Task: estimate the r²SCAN result for Ba₃O₉Pu₂Sr (C2/m).
Answer: electron mass (along b) 30 m_e and electron mass (at 2° from a) 35 m_e

Task: estimate the r²SCAN result for K3NaRe2O9 (P63/mmc) (remark: has imaginary modes).
Answer: electronic permittivity 3.03, refractive index 1.74, birefringence 0.062, reflectance below the gap 0.073, electronic polarisability 21.5 Å³ per formula unit and highest polar longitudinal frequency 936 cm-1

Task: estimate the r²SCAN result for NiSc₄Zr (P4/mmm).
Answer: quadrupole coupling size (Ni) 4.99 MHz and highest NQR line (Ni) 2.50 MHz

Q: What does HSE06 give for a Hf-on-Al substitution neighboring an O vacancy (Hf(Al)–V(O)) in sapphire (Al₂O₃)?
A: The transition level above valence band (+3/+2) is 2.57 eV, the transition level below conduction band (+3/+2) is 5.54 eV, the transition level above valence band (+2/+1) is 3.32 eV, the transition level below conduction band (+2/+1) is 4.79 eV, the transition level above valence band (+1/0) is 5.46 eV and the transition level below conduction band (+1/0) is 2.65 eV.

Q: What does r2SCAN+rVV10 give for ThRu4Si6 (I-42m)?
A: The shear modulus is 106 GPa and the Young's modulus is 267 GPa.

Task: estimate the r2SCAN shifted to the HSE06 gap result for quartz-type BO₄P (P3₁21).
Answer: refractive index at 589 nm (across c) 1.62 and refractive index at 589 nm (along c) 1.63
In the lab, it shows a refractive index of 1.639 (quartz type, single crystal, at 589 nm, in the basal plane) and a refractive index of 1.647 (quartz type, single crystal, at 589 nm, along c).

Task: estimate the r²SCAN result for Al₉LaMn₂ (P6/mmm).
Answer: net magnetic moment 0.00 μB/atom

Task: estimate the r²SCAN result for AlCd₂CuSe₄ (I4̄2m) (remark: without LO-TO splitting).
Answer: highest zone-center phonon frequency 342 cm-1

Task: estimate the r²SCAN result for ScMg6Ag (P-6m2).
Answer: colour CIELAB (L*) 87, colour CIELAB (a*) -1, colour CIELAB (b*) 1 and colour CIELAB (C*) 2

Q: What does r2SCAN+U give for BiMn2InO6 (R3)?
A: The volume is 11.9 Å³/atom.

Q: What does r2SCAN+rVV10 give for RbK2TeF (P4/mmm)?
A: The electrons per atom (filled shells, Rb 4p) is 6.0, the band centre from the valence band top (filled shells, Rb 4p) is -10.79 eV, the electrons per atom (filled shells, K 3p) is 6.0, the band centre from the valence band top (filled shells, K 3p) is -13.85 eV, the electrons per atom (filled shells, Te 5s) is 1.8 and the band centre from the valence band top (filled shells, Te 5s) is -8.93 eV.

Q: What does r²SCAN give for PtSiSr (P2₁3)?
A: The colour CIELAB (L*) is 75, the colour CIELAB (a*) is 3, the colour CIELAB (b*) is -2 and the colour CIELAB (C*) is 3.

Task: estimate the r²SCAN result for Zr5ZnSi3 (P63/mcm).
Answer: resistivity times mean free path along worst axis 31.7 ×10⁻¹⁶ Ω m²

Q: What does r²SCAN give for CaMgY₂ (P4/mmm)?
A: The mean Bader basin volume (Ca) is 20.2 Å³, the mean Bader basin volume (Y) is 37.5 Å³ and the mean Bader basin volume (Mg) is 35.9 Å³.

Q: What does PET-OMat-S (machine-learned potential) give for AgCuIn₂Te₄ (I4̄2m) ((001) in-plane biaxial strain of +1%)?
A: The lowest optical phonon at the zone centre (negative if imaginary) is 36.88 cm⁻¹.

Task: estimate the r2SCAN+U result for the (001) surface of FeHO₇P₂ (P2₁/c) (outermost layer H, subsurface Fe).
Answer: outer atoms move out from slab middle (H) -0.50 Å

Task: estimate the r²SCAN result for Ga₂SnSr₈ (C2/m).
Answer: volume 39.2 Å³/atom

Q: What does a dielectric-dependent hybrid + SOC give for a β-Al₀.₅In₀.₂₅Ga₁.₂₅O₃/β-Al₁.₂₅In₀.₂₅Ga₀.₅O₃ heterostructure, strained to β-Al₀.₅In₀.₂₅Ga₁.₂₅O₃ (010) (remark: this method failed a lab check: barrier for holes)?
A: The hole barrier from the first layer into the second is 0.221 eV.

Q: What does r²SCAN give for the (001) surface of HfO₁₂V₄ (Pbcn)?
A: The surface ionization energy is 8.78 eV.

Task: estimate the r²SCAN result for Ga₃Y₂Zn₅ (Ibam).
Answer: interband ε2 (3 eV) 17 and interband ε2 (5 eV) 8.2

Q: What does r2SCAN+rVV10 give for Se₄SnY₅ (I4/m)?
A: The mean interband ε2 from 800 to 2500 nm is 6.5.

Task: estimate the r2SCAN+rVV10 result for Au₂Ba₃ (R3̄m).
Answer: layer strain when freed 0.7 %, layer spacing in the crystal 11.40 Å and shortest contact between layers 4.79 Å

Q: What does r²SCAN give for Au₅BiGe (P4/mmm)?
A: The colour CIELAB (L*) is 84, the colour CIELAB (a*) is -1, the colour CIELAB (b*) is 2 and the colour CIELAB (C*) is 2.

Q: What does HSE06 give for Ba2NiAs2 (C2/m)?
A: The theoretical band gap is 0.00 eV.

Q: What does an estimate of the branch point (r2SCAN+rVV10) give for Ca₄N₂S (Cmcm)?
A: The height of the branch point above the valence-band top is 0.97 eV.

Task: estimate the PET-OMAD-S (machine-learned potential) result for BiLiTe₂ (R3̄m).
Answer: lowest optical phonon at the zone centre (negative if imaginary) 59.77 cm⁻¹

Q: What does r²SCAN give for Cr₅RaSe₈ (C2/m)?
A: The net magnetic moment is 1.14 μB/atom.

Q: What does r²SCAN give for iridium-193 Mössbauer spectra of Cr₄IrRh (F4̄3m)?
A: The isomer shift against Ir metal (Ir) is 0.56 mm/s and the quadrupole splitting (Ir) is 0.00 mm/s.

Task: estimate the r²SCAN result for Al₄Ce (I4/mmm).
Answer: interband ε2 (3 eV) 19 and interband ε2 (5 eV) 6.9

Task: estimate the r²SCAN result for Ca3Ti2O7 (Imm2) (remark: signs depend on the cell's orientation).
Answer: electrons' part of the Pockels coefficient (r33) -0.74 pm/V, electrons' part of the Pockels coefficient (r51) -0.57 pm/V, electrons' part of the Pockels coefficient (r23) -0.72 pm/V, electrons' part of the Pockels coefficient (r13) -0.55 pm/V and electrons' part of the Pockels coefficient (r42) -0.73 pm/V

Q: What does PBEsol give for Si (C2/m)?
A: The volume is 20.8 Å³/atom.
In experiments on Si (Fd-3m), the volume is 20.02 Å³/atom (298 K, diffraction).

Q: What does r2SCAN + SOC give for electron carriers in Bi₄O₁₁V₂ (Cm)?
A: The Seebeck coefficient at 300 K (doping 1e+18 per cm³) is -496 μV/K, the Seebeck coefficient at 300 K (doping 1e+19 per cm³) is -301 μV/K, the Seebeck coefficient at 300 K (doping 1e+20 per cm³) is -132 μV/K and the Seebeck coefficient at 300 K (doping 1e+21 per cm³) is -54 μV/K.